(0 0 1) ScMgGa2 surface in P4/mmm, terminated by 2 Ga over ScMg; r2SCAN; work function: 4.39 eV
MgPd2PtO6 in Cmmm; r2SCAN; electrons per atom (filled shells, Pd 4d): 8.0; band centre from the valence band top (filled shells, Pd 4d): -4.55 eV; electrons per atom (filled shells, Pt 5d): 8.1; band centre from the valence band top (filled shells, Pt 5d): -3.31 eV; electrons per atom (filled shells, O 2p): 4.9; band centre from the valence band top (filled shells, O 2p): -4.69 eV
CaLa2F8 in C2/m; r2SCAN shifted to the HSE06 gap; onset of direct absorption at 1 per μm: 9.76 eV; calculated onset above band gap: 0.06 eV; onset of direct absorption at 10 per μm: 9.96 eV; direct absorption at 589 nm: 0.00 per μm; efficiency of an ideal solar cell 0.5 μm thick by direct absorption: 0.0 %
Ca2V3O8 in C2/m; r2SCAN+rVV10 (remark: or more); hole mass in the heaviest direction: 50 mₑ
LaSc2Ga3 in P4/mmm; r2SCAN; field gradient Vzz (La): -10.3 ×10²¹ V/m²; field gradient's asymmetry (La): 0.00; quadrupole coupling size (La): 51.4 MHz; highest NQR line (La): 11.0 MHz; field gradient Vzz (Sc): 0.50 ×10²¹ V/m²; field gradient's asymmetry (Sc): 0.00
Rb2KVI6 in R-3; r2SCAN+U+rVV10; Curie temperature: 3.7 K; mean field temperature: 5.1 K; Curie Weiss temperature: 5.1 K; magnon bandwidth: 2.4 meV
FrAgS in Cmcm; PBEsol; bulk modulus: 16 GPa
TiO2(B) in C2/m, +1.5% uniaxial strain along [001]; PBEsol (remark: without LO-TO splitting); highest zone-center phonon frequency: 825 cm-1; vs observed: TiO2 (C2/m): highest zone-centre phonon = 857 cm⁻¹ (nanostructure, Raman spectroscopy)